Si6MoWCo4 (I4/mmm, no. 139) by r²SCAN => electronic DOS in a window of about ±0.4 eV centered on the Fermi energy 0.684 states/eV per atom
Nb2BaO6 (P-3, no. 147), hydrogen interstitial defect (H_i) by r²SCAN, against HSE06's band edges => donor CTL below the CB minimum 1.37 eV, acceptor ionization energy 4.14 eV, ionisation energy of the defect's deepest level with respect to the closer band edge 1.37 eV, E_f(H_i⁺) at the VBM referenced to H2(g) -2.46 eV
Zr3GeO (Cmcm, no. 63) by r²SCAN => one-dimensional r.m.s. amplitude of vibration of zirconium atoms at 0 K 0.034 Å, one-dimensional r.m.s. amplitude of vibration of germanium atoms at 0 K 0.037 Å, one-dimensional r.m.s. amplitude of vibration of oxygen atoms at 0 K 0.056 Å
YSrO4 (C2/m, no. 12) by SevenNet-l3i5 (machine-learned potential) => bulk elastic modulus 68 GPa
Al2Ag2SeS3 (C2, no. 5), temperature: 300, carriers: holes, doping: 19 by r²SCAN => effective polar optical phonon energy 36 meV, longitudinal modulus M passed to AMSET 92 GPa
Sn2BaCl6 (C2/m, no. 12) by r²SCAN with spin–orbit coupling => energy separation of the spin-split valence bands 0.00 meV, linear-in-k valence-band spin-splitting parameter 0.00 eV Å, SOC-induced conduction-band spin splitting 0.00 meV, SOC-induced spin-splitting parameter α (conduction band) 0.00 eV Å
non-crystalline C56B44 (2.977 g/cm3) by r²SCAN+rVV10 (remark: a learned potential made the glass; the glass is under strong stress) => constant-volume specific heat (harmonic approximation, 500 K) 1.42 J/g·K, constant-volume specific heat (harmonic approximation, 600 K) 1.59 J/g·K
Ge5Te6 (C2/m, no. 12), no spin by r²SCAN+D4 => theoretical density 6.31 g/cm³, density of states at the Fermi level 0.546 per eV per atom
SnInPd (F-43m, no. 216) by r²SCAN => bare conduction-electron plasma energy E_p 7.10 eV, lowest plasmon energy ħω_pl 13.17 eV, absorptance averaged over the solar spectrum in the opaque limit 31 %, daylight transmittance of a 10 nm film 14 %, mean interband ε″ (800–2500 nm) 18
LaInO3 (P63/mmc), at 8 GPa by HSE => theoretical energy band gap 3.89 eV
Ba3Cu4P4 (P-3m1), Zr substituting for Ba (site 2 of 2), 1 in 9 by r²SCAN => substitution energy E_sub 0.12 eV
Ga2Ti (I4_1/amd, no. 141) by r²SCAN => theoretical density 6.73 g/cm³, E_compound − E_competing phases -25 meV/atom, E_coh 3.93 eV/atom, density of states at the Fermi level 0.31 per eV per atom
Cu3Na2FrP2 (R-3m, no. 166) by r²SCAN => energy above the hull (EAH) 0.0 meV/atom, theoretical density 4.58 g/cm³, spin-orbit-corrected formation energy per atom -0.382 eV/atom
Ga2AgBa (R-3m, no. 166) by r²SCAN => average net Bader charge per Ba atom 1.22 e, average net Bader charge per Ag atom -0.57 e, average net Bader charge per Ga atom -0.32 e
NbCrYO7 (P-1, no. 2) by r²SCAN+rVV10 => E_form -2.73 eV/atom
PbAt2, nanosheet by HSE => CBM depth below vacuum 3.67 eV
TiAg3Te4 (P-43m) by MACE-MPA-0 (machine-learned potential) (remark: without LO-TO splitting) => highest phonon wavenumber at q = 0 (without LO–TO splitting) 225 cm⁻¹
Sn2GaCoTe (P4/mmm, no. 123) by r²SCAN => Co 3d electron count per atom (filled states) 8.0, E_F-referenced center of mass of the occupied Co 3d partial DOS -1.81 eV, Ga 4s electron count per atom (filled states) 1.5, E_F-referenced center of mass of the occupied Ga 4s partial DOS -5.31 eV, Ga 4p electron count per atom (filled states) 1.8, Sn 5s electron count per atom (filled states) 1.6
AlGaPAs (Pmm2, no. 25), +2.25% biaxial strain in the (100) plane by SevenNet-l3i5+D3(BJ) (machine-learned potential) => mean atomic volume 22.0 A^3/atom
Au5AgCo (R3m, no. 160), spins ferromagnetic by GGA-PBEsol => mean atomic volume 16.1 A^3/atom
MgTaNbO6 (P21212) by HSE => theoretical direct gap E_g^dir 5.34 eV, theoretical E_g^SOC 5.33 eV, theoretical smallest same-k valence-to-conduction gap with SOC 5.33 eV
Ta2NiO6 (Pbcn, no. 60) by HSE => maximum absolute site-projected moment within Ni spheres 1.73 Bohr magnetons [measured: Ta2NiO6 (P42/mnm): ordered moment 1.93 μB (for Ni, at 2 K, by neutron diffraction, on a powder)]
Ga3Rb (I-4m2, no. 119) by r²SCAN => ratio of bulk to shear moduli (K/G) 1.32, longitudinal speed of sound 3.91 km/s, transverse sound velocity 2.40 km/s, mean sound velocity v_m 2.65 km/s, θ_D 271 K, minimum lattice thermal conductivity 0.57 W/(m K)
VLaSe3 (Pnma, no. 62) by r²SCAN => valence-band effective DOS at 300 K 6e+18 cm⁻³, energy offset ΔE to the next same-spin valence band 0.16 eV, depth of the opposite-spin valence-band top below the VBM 0.12 eV
Pd6Ga2Sb (P-62m) by r²SCAN => E_form -0.54 eV/atom
Y2Cu4GaSi3 (P-4m2) by r²SCAN => interband ε_2 at 3 eV 13, interband ε_2 at 5 eV 9.3
RbCrUO6 (P21/c) by r²SCAN+U => minimum Cr–O interatomic distance 1.58 Å, minimum U–O interatomic distance 1.81 Å, minimum Rb–O interatomic distance 2.86 Å
Sn4Pd4Y3 (Immm, no. 71) by r²SCAN => absorption cross section per unit volume of a small sphere in water from 400 to 700 nm 20 μm²/μm³, absorption cross section per unit volume of a small sphere in water from 700 to 1350 nm 6.3 μm²/μm³
Cs2NbVS5 (Cm), double counting: fixed, bands: r2scan, kelvin: 600 by r²SCAN+DMFT at 600 K with a fixed double counting, paramagnetic => theoretical paramagnetic-phase band gap from dynamical mean-field theory 0.0 eV, largest PM-state long-lived site magnetic moment along one axis calculated with DMFT 1.46 Bohr magnetons, maximum instantaneous local moment along a single axis (DMFT) 2.11 Bohr magnetons
Cs3Pb2SnCl9 (P-3m1) by r²SCAN+rVV10 shifted to the HSE06 gap => refractive index n (λ → ∞) 2.01, clamped-ion dielectric permittivity ε(∞) 4.03, refractive index n (λ = 589 nm) 2.29, long-wavelength birefringence 0.001, Δn(589 nm) 0.002, direct absorption onset at α = 1 μm⁻¹ 2.11 eV
SrBa2S3 (P-3m1, no. 164) by GGA-PBEsol => lowest q = 0 optical phonon frequency ν_opt (minus sign if imaginary) 67.44 cm⁻¹, one-third of the trace of the high-frequency dielectric tensor 5.011, mean long-wavelength refractive index 2.239, optical birefringence (extraordinary minus ordinary) 0.006
AcTlO3 (P2_1/m, no. 11) by r²SCAN => theoretical energy band gap 1.55 eV